DFT results

According to r2SCAN meta-GGA, Y2Ni4IrGa3 (P-4m2) has a plasma frequency of 3.66 eV, a rms Fermi velocity of 3.18 ×10⁵ m/s, a resistivity times mean free path of 12.8 ×10⁻¹⁶ Ω m², a lowest plasma frequency of 2.33 eV, a highest plasma frequency of 4.17 eV and a resistivity times mean free path along best axis of 10.2 ×10⁻¹⁶ Ω m². At the r2SCAN+rVV10 level, K2MnTe2 (Ibam) shows a sizes of spin moments (with spin-orbit coupling, Mn) of 4.28 μB. According to r2SCAN with HSE06 band edges, Cl on O's site in Zn2TiO4 (P4322) (site 8d at 0.02 0.26 0.25) (remark: further charges may be stable) has a unpaired electrons (charge +1) of 0.00 and a unpaired electrons (charge 0) of 1. According to a dielectric-dependent hybrid + spin-orbit coupling, Na0.5Ag0.5TaO3/LaGaO3 on LaGaO3(001) has a hole barrier from the first layer into the second of 0.617 eV, a calculated first layer's gap of 3.450 eV and a calculated second layer's gap of 5.822 eV. According to r2SCAN meta-GGA, Mo2FeCo3 (P6_3/mmc) has a field gradient Vzz (Mo) of 0.23 ×10²¹ V/m², a field gradient's asymmetry (Mo) of 0.00, a quadrupole coupling size (Mo) of 0.122 MHz, a highest NQR line (Mo) of 0.037 MHz, a field gradient Vzz (Fe) of -3.81 ×10²¹ V/m² and a field gradient's asymmetry (Fe) of 0.00. According to r2SCAN+rVV10, a (001)-oriented surface of PbCl2-type europous chloride (Cl termination above Eu, Cl and Cl) has a moment within spheres of topmost atoms (Eu) of 6.87 μB. According to r2SCAN meta-GGA, GaN (gallium mononitride) (P4_2/mnm) has a volume of 11.9 Å³ per atom. Measurements on GaN (P63mc) find a volume of 11.52 Å³/atom (diffraction). At the HSE06 hybrid DFT level, CrIrO4 (P2/c) shows a calculated gap of one spin of 3.54 eV. According to r2SCAN meta-GGA, Mo2CoRh5 (Amm2) (remark: metallic, and in good metals electrons carry most of the heat) has a bulk over shear modulus of 2.08, a longitudinal sound speed of 6.28 km/s, a transverse sound speed of 3.40 km/s, a mean sound speed of 3.79 km/s, a Debye temperature of 472 K and a minimum lattice thermal conductivity of 1.3 W/(m K). At the r2SCAN + spin-orbit coupling level, Na3AuS2 (R-3c) shows a valence spin splitting of 0.00 meV, a valence spin splitting coefficient α of 0.00 eV Å, a conduction spin splitting of 0.00 meV and a conduction spin splitting coefficient α of 0.00 eV Å. At the HSE06 hybrid DFT level, YCuGe (P6_3mc) shows a lowest optical phonon at the zone centre (negative if imaginary) of 77.04 cm⁻¹. According to r2SCAN+rVV10, C8H14O12Sr2 (P2_1/c) (remark: without LO-TO splitting) has a highest zone-center phonon frequency of 3635 cm⁻¹. At the AM05 level, pyrite-type nickel diselenide shows a net magnetic moment of 0.00 μB per atom. At the r2SCAN meta-GGA level, URuGa5 (P4/mmm) (+3.6% shear strain between [110] and [001]) (remark: not the ground state; doubtful) shows a shear stress of 2.728 GPa. At the r2SCAN meta-GGA level, LaCrSi3 (P6_3/mmc) shows a site moments (La) of -0.07 μB, a site moments (Cr) of 2.06 μB and a site moments (Si) of -0.06 μB. According to r2SCAN+rVV10, K2CuVS4 (Fddd) (remark: without LO-TO splitting) has a highest zone-center phonon frequency of 492 cm⁻¹. At the r2SCAN meta-GGA level, K2UO2F4 (C2/m) shows an electrons per atom (filled shells, K 3p) of 6.0, a band centre from the valence band top (filled shells, K 3p) of -10.68 eV, an electrons per atom (filled shells, U 6d) of 1.6, a band centre from the valence band top (filled shells, U 6d) of -3.06 eV, an electrons per atom (filled shells, U 5f) of 2.6 and a band centre from the valence band top (filled shells, U 5f) of -1.47 eV. At the r2SCAN meta-GGA level, ScTi2Ga2 (P4/mbm) shows a states at the Fermi level per eV per atom of its element (Sc 3d) of 1.17, a states at the Fermi level per eV per atom of its element (Ti 3d) of 1.39, a states at the Fermi level per eV per atom of its element (Ga 4s) of 0.006 and a states at the Fermi level per eV per atom of its element (Ga 4p) of 0.19. At the r2SCAN meta-GGA level, V3Al (P4/mmm) shows a largest spin moment within a sphere of 1.75 μB and a best other order less best altermagnet of -139 meV per magnetic atom. At the r2SCAN meta-GGA level, Ni4Pd3 (I4/mmm) (remark: without LO-TO splitting) shows a highest zone-center phonon frequency of 257 cm⁻¹. According to r2SCAN meta-GGA, Zr2TaC2 (C2/c) has a mean interband ε2 from 800 to 2500 nm of 25. According to r2SCAN+rVV10, TaAgNiCu (I-4m2) (on the lattice of TaRhNiCu) has a net magnetic moment of 0.15 μB per atom. According to HSE06 hybrid DFT, C at the Sb position (C(Sb)) in Ga4AlSb5 (R3m) (site 3a at 0 0 0.85) has a transition level above valence band (0/-1) of 0.02 eV and a transition level below conduction band (0/-1) of 0.94 eV. According to r2SCAN shifted to the HSE06 gap, BeGeAsP (I212121) has a refractive index at long wavelengths of 3.15, an electronic permittivity of 9.91, a refractive index at 589 nm of 3.53, a birefringence at long wavelengths of 0.047, a birefringence at 589 nm of 0.071 and an onset of direct absorption at 1 per μm of 2.67 eV.